cobalt distannide in Fm-3m by LDA → volume per atom 18.7 Å3/atom [observed: CoSn2 (I4/mcm): volume 18.42 Å³/atom (diffraction)]
Hf5ZrC4N2 in C2/m by r²SCAN → volume per atom 12.3 Å3/atom
Pd9NiIn2 in P4/mmm by GGA-PBEsol → volume per atom 14.9 Å3/atom
Sr5CaO6 in C2/m by r²SCAN → volume per atom 16.7 Å3/atom